Simulation summary

## beta-GaS, Mn_Ga center, substitution level 1/16
GW (G0W0@r²SCAN) results
calculated widest gap near the Fermi level: 1.139 eV
calculated gap between filled and empty levels: 0.783 eV
measured: undoped GaS (P63/mmc): band gap 2.5 eV

## ZnInGeN3 (P21)
DFT-HSE06 results
calculated widest gap near the Fermi level: 2.128 eV
calculated gap between filled and empty levels: 2.128 eV

## cubic BaZrO3
WC results
calculated widest gap near the Fermi level: 3.121 eV
calculated gap between filled and empty levels: 3.121 eV
measured: band gap 4.97 eV (powder, 295 K, diffuse reflectance)

## Ca4AsBiO (I4mm), H substituting for O, 1 in 5
DD-r²SCANH results
calculated widest gap near the Fermi level: 1.274 eV
calculated gap between filled and empty levels: 0.695 eV
net spin moment of the cell: 1 μB
largest spin moment on one atom: 0.060 μB

## WMo2Te6 (P-6m2), neutral Vac_Te center (site 1 of 3), 36 atoms per supercell
DFT-HSE06 results
calculated widest gap near the Fermi level: 0.525 eV
calculated gap between filled and empty levels: 0.525 eV

## Sr2LaNbN4 (Pmn2_1), neutral Vac_Nb center, 32 atoms per supercell
DFT (LDA) results
remark: doubtful
calculated widest gap near the Fermi level: 1.289 eV

## Ga5Al3Te3Se5 (P3m1), Fe_Ga center (site 4 of 5), substitution level 1/15
HSE06+D3(BJ) results
remark: doubtful
calculated widest gap near the Fermi level: 0.370 eV

## BeSiSb2 (I-42d), B_Si center, substitution level 1/8
DFT-HSE06 results
calculated widest gap near the Fermi level: 0.838 eV
calculated gap between filled and empty levels: 0.000 eV

## InGa2AlAs4 (Amm2)
AK13 results
calculated widest gap near the Fermi level: 1.305 eV
calculated gap between filled and empty levels: 1.305 eV

## thortveitite (Sc2Si2O7) (C2/m), K substituting for Sc, 1 in 6
DFT-HSE06 results
calculated widest gap near the Fermi level: 5.359 eV
calculated gap between filled and empty levels: 0.611 eV
net spin moment of the cell: 2 μB
largest spin moment on one atom: 0.309 μB

## WO3 (P6_3/mcm)
DFT-PBEsol results
calculated widest gap near the Fermi level: 1.025 eV
calculated gap between filled and empty levels: 1.025 eV
measured: WO3 (phase not stated): band gap 2.8 eV (orthorhombic)

## Hf2TiZrO8 (I-4), neutral Vac_Ti center, 48 atoms per supercell
DFT-PBEsol results
calculated widest gap near the Fermi level: 2.764 eV
calculated gap between filled and empty levels: 0.082 eV

## VGeO4 (I-4)
HISS results
remark: doubtful
calculated widest gap near the Fermi level: 4.074 eV

## beta-Ga2O3 (C2/m), Ni_Ga center (4-fold site), substitution level 1/12
DD-r²SCANH results
calculated widest gap near the Fermi level: 4.423 eV
calculated gap between filled and empty levels: 4.423 eV
net spin moment of the cell: 3 μB
largest spin moment on one atom: 2.163 μB
measured: undoped Ga2O3 (β, C2/m): band gap 4.8 eV (298 K)

## pyrite-type MgO2, Mo_Mg center, substitution level 1/16
DD-r²SCANH results
remark: doubtful
calculated widest gap near the Fermi level: 4.207 eV
measured: MgO2 (Pa-3): optical gap 4.41 eV (nanostructure, UV-Vis absorption)

## In2ZrF6 (C2/m), Br_F center (site 1 of 2), substitution level 1/18
DFT-HSE06 results
calculated widest gap near the Fermi level: 3.782 eV
calculated gap between filled and empty levels: 3.782 eV